DFT results

Within r2SCAN, BaRuIrGe2 (I-4m2) is found to have a V_zz(Ge) of 7.35 ×10²¹ V/m², a Ge quadrupolar asymmetry parameter η_Q of 0.30, a magnitude of e²qQ/h at the Ge site of 34.8 MHz and a highest ν_NQR(Ge) of 5.76 MHz.

Within r²SCAN+rVV10, C5H18Cl3N5O3RuS (P21) is found to have a V_zz(Ru) of -9.45 ×10²¹ V/m², a Ru quadrupolar asymmetry parameter η_Q of 0.90, a magnitude of e²qQ/h at the Ru site of 105 MHz, a highest ν_NQR(Ru) of 28.3 MHz, a V_zz(S) of -9.91 ×10²¹ V/m² and a S quadrupolar asymmetry parameter η_Q of 0.07.

V2O5 (C2/m) was studied in r²SCAN+rVV10, where its V_zz(V) equals -1.13 ×10²¹ V/m², its V quadrupolar asymmetry parameter η_Q equals 0.98, its magnitude of e²qQ/h at the V site equals 1.42 MHz and its highest ν_NQR(V) equals 0.274 MHz. In the lab, V2O5 (Pmmn) shows a field gradient asymmetry of 0.04 (for V, by nuclear magnetic resonance, on a single crystal) and a quadrupole coupling of 0.805 MHz (for V, for ⁵¹V, by nuclear magnetic resonance, on a single crystal).

FeNiGe (P63/mmc) was studied in r2SCAN, where its V_zz(Ge) equals 8.03 ×10²¹ V/m², its Ge quadrupolar asymmetry parameter η_Q equals 0.23, its magnitude of e²qQ/h at the Ge site equals 38.1 MHz and its highest ν_NQR(Ge) equals 6.32 MHz.

Within r2SCAN, K4TlF5 (I4/m) is found to have a V_zz(K) of -0.45 ×10²¹ V/m², a K quadrupolar asymmetry parameter η_Q of 0.14, a magnitude of e²qQ/h at the K site of 0.661 MHz, a highest ν_NQR(K) of 0.331 MHz, a V_zz(Tl) of -3.51 ×10²¹ V/m² and a Tl quadrupolar asymmetry parameter η_Q of 0.00.

Within r2SCAN, TiZn7 (R-3m) is found to have a V_zz(Ti) of -1.85 ×10²¹ V/m², a Ti quadrupolar asymmetry parameter η_Q of 0.00, a magnitude of e²qQ/h at the Ti site of 11.0 MHz and a highest ν_NQR(Ti) of 2.37 MHz.

SrInGe (C2/m) was studied in r2SCAN, where its V_zz(Sr) equals 1.48 ×10²¹ V/m², its Sr quadrupolar asymmetry parameter η_Q equals 0.48, its magnitude of e²qQ/h at the Sr site equals 10.9 MHz, its highest ν_NQR(Sr) equals 1.78 MHz, its V_zz(In) equals 5.74 ×10²¹ V/m² and its In quadrupolar asymmetry parameter η_Q equals 0.81.

C14H8N2O2 (P21/c) was studied in r²SCAN+rVV10, where its V_zz(O) equals 14.0 ×10²¹ V/m², its O quadrupolar asymmetry parameter η_Q equals 0.28, its magnitude of e²qQ/h at the O site equals 8.66 MHz, its highest ν_NQR(O) equals 2.56 MHz, its V_zz(N) equals -7.93 ×10²¹ V/m² and its N quadrupolar asymmetry parameter η_Q equals 0.01.

Cs2GeBr2Cl4 (I4/mmm) was studied in r²SCAN+rVV10, where its V_zz(Cs) equals 1.32 ×10²¹ V/m², its Cs quadrupolar asymmetry parameter η_Q equals 0.00, its magnitude of e²qQ/h at the Cs site equals 0.109 MHz, its highest ν_NQR(Cs) equals 0.023 MHz, its V_zz(Ge) equals -0.48 ×10²¹ V/m² and its Ge quadrupolar asymmetry parameter η_Q equals 0.00.

Within r2SCAN, Ca3Rh(CN)3 (P63/m) is found to have a V_zz(C) of -5.10 ×10²¹ V/m², a C quadrupolar asymmetry parameter η_Q of 0.25, a V_zz(N) of -3.74 ×10²¹ V/m², a N quadrupolar asymmetry parameter η_Q of 0.72, a magnitude of e²qQ/h at the N site of 1.85 MHz and a highest ν_NQR(N) of 1.72 MHz.

SrAg(HF2)F4 (P-1) was studied in r2SCAN, where its V_zz(H) equals 0.74 ×10²¹ V/m², its H quadrupolar asymmetry parameter η_Q equals 0.08, its magnitude of e²qQ/h at the H site equals 0.051 MHz and its highest ν_NQR(H) equals 0.039 MHz.

Li3Mg5GeSb3 (R3m) was studied in r2SCAN, where its V_zz(Ge) equals -3.21 ×10²¹ V/m², its Ge quadrupolar asymmetry parameter η_Q equals 0.00, its magnitude of e²qQ/h at the Ge site equals 15.2 MHz and its highest ν_NQR(Ge) equals 2.53 MHz.

InTeAt (P21/c) was studied in r²SCAN+rVV10, where its V_zz(At) equals 123 ×10²¹ V/m² and its At quadrupolar asymmetry parameter η_Q equals 0.06.

Within r2SCAN, CsKC2 (Pnma) is found to have a V_zz(Cs) of -3.92 ×10²¹ V/m², a Cs quadrupolar asymmetry parameter η_Q of 0.24, a magnitude of e²qQ/h at the Cs site of 0.325 MHz, a highest ν_NQR(Cs) of 0.069 MHz, a V_zz(K) of -1.22 ×10²¹ V/m² and a K quadrupolar asymmetry parameter η_Q of 0.54.

Within r2SCAN, Au5GaSn4 (P1) is found to have a V_zz(Ga) of 4.26 ×10²¹ V/m², a Ga quadrupolar asymmetry parameter η_Q of 0.17, a magnitude of e²qQ/h at the Ga site of 17.6 MHz and a highest ν_NQR(Ga) of 8.84 MHz.

NiSb3 (Im-3) was studied in r2SCAN, where its V_zz(Ni) equals -1.55 ×10²¹ V/m², its Ni quadrupolar asymmetry parameter η_Q equals 0.00, its magnitude of e²qQ/h at the Ni site equals 6.07 MHz, its highest ν_NQR(Ni) equals 3.03 MHz, its V_zz(Sb) equals -10.0 ×10²¹ V/m² and its Sb quadrupolar asymmetry parameter η_Q equals 0.85.